Computed values

Ag2BeGeSe4 (I-4), Ge on Se's site, in the growth that favours it most; r²SCAN with HSE06 band edges; formation energy with Fermi level in mid gap: 1.96 eV
intermetallic Ba5In2Al3Sn (P-6m2); r²SCAN (remark: metallic, and in good metals electrons carry most of the heat); bulk over shear modulus: 1.79; longitudinal sound speed: 3.29 km/s; transverse sound speed: 1.86 km/s; mean sound speed: 2.07 km/s; Debye temperature: 190 K; minimum lattice thermal conductivity: 0.37 W/(m K)
Ti2FePt (P4/mmm); r²SCAN; electrons per atom (filled shells, Ti 3d): 2.9; band centre from the Fermi level (filled shells, Ti 3d): -2.31 eV; electrons per atom (filled shells, Fe 3d): 6.8; band centre from the Fermi level (filled shells, Fe 3d): -2.22 eV; electrons per atom (filled shells, Pt 5d): 8.9; band centre from the Fermi level (filled shells, Pt 5d): -4.29 eV
Pnma Sr3GeO(010) deposited on I-42m Zr3GeO8(001); r²SCAN+rVV10; work of separation: 1.33 J/m²; shortest distance across: 1.75 Å; interface dipole: -1.01 eV
zinc tin telluride (Zn19SnTe20) (I-4); the study of doping limits (r²SCAN+rVV10, against HSE06's band edges); p-type doping limit above the valence-band top: -0.71 eV; n-type doping limit below the conduction-band bottom: 1.45 eV
LiCu2Ge (Fm-3m), pH: 7; a Pourbaix diagram (r²SCAN, with tabulated energies of ions and oxides); driving force to decompose in water at pH 7 and 1.23 V: 2.93 eV per atom; share of its atoms other than O and H that dissolve or leave as gas at pH 7 and 1.23 V: 50 %; volume of the solids with oxygen that it turns into at pH 7 and 1.23 V, over its own: 0.9
Cu2ZnSnSe3S (P1), conduction electrons; HSE06 with spin–orbit coupling; Seebeck coefficient at 600 K (doping 1e+18 per cm³): -322 μV/K; Seebeck coefficient at 600 K (doping 1e+19 per cm³): -150 μV/K; Seebeck coefficient at 600 K (doping 1e+20 per cm³): -87 μV/K
Fm-3m Ni(100) deposited on P213 RuSi(100); r²SCAN+rVV10 (remark: this method failed a lab check: work of separation); work of separation: 4.32 J/m²